Computed values

Q: What does DFT (r2SCAN) give for Zr15N16(13-1) surface (P-1, no. 2) (remark: on (13−1), O next to Zr, H to N and Zr)?
A: The energy barrier for H2O dissociation from the molecularly adsorbed state (r²SCAN) is 0.06 eV and the r2SCAN saddle-point energy for H2O dissociation is -0.866 eV.

Task: estimate the DFT (r2SCAN) result for Bi2Ca2O7 (Fd-3m, no. 227).
Answer: epitaxial strain on cubic LaAlO3(001) (best symmetry-preserving lattice match) 0.50 %, minimum matching area on cubic LaAlO3(001) (misfit ≤ 2%) 57 Å², misfit strain for the best simple symmetry-preserving match to cubic LaAlO3(001) 0.50 % and misfit strain for the best simple match to cubic LaAlO3(001) 0.5 %

Q: What does optB86b-vdW give for Ru2InPb3 (Fmmm) (remark: doubtful: it includes the strain energy of another functional's geometry)?
A: The enthalpy of mixing ΔH_mix from the P4/mmm end members RuIn2 and RuPb2 is 13.43 meV per atom.

Task: estimate the hybrid DFT (HSE06) result for Ta2Se (P4/nmm).
Answer: calculated band gap 0.00 eV
Experimentally, it has a band gap of 0 eV (a metal, no gap).

Q: What does DFT (r2SCAN) give for AlZn5Rh6 (Cmmm, no. 65)?
A: The Al-site Vzz is 0.11 ×10²¹ V/m², the EFG asymmetry (Al) is 0.31, the absolute value of the nuclear quadrupole coupling constant of aluminum is 0.395 MHz and the max. NQR freq. (Al) is 0.116 MHz.

Q: What does DFT (r2SCAN) give for Na2Si2S5 (Cmcm, no. 63)?
A: The cell volume per atom is 23.5 A^3/atom.
In the lab, it shows a volume of 23.18 Å³/atom (diffraction).

Task: estimate the DFT (r2SCAN) result for the Ga(2p) photoemission peak of AlGa3N4 (Cm, no. 8) (reference: gallium, in space group 64).
Answer: electron binding energy with the valence band edge Ev taken as zero 1115.52 eV, BE shift -0.88 eV, initial-state term of the binding energy shift ΔEB -2.41 eV and screening contribution to ΔEB 1.53 eV

Task: estimate the HSE06+SOC result for hole carriers in SnAg2SrS4 (I222, no. 23).
Answer: maximum PF/τ at 300 K 3.1 ×10¹⁰ W/(m K² s), maximum PF/τ at 600 K 8.5 ×10¹⁰ W/(m K² s) and maximum PF/τ at 900 K 15 ×10¹⁰ W/(m K² s)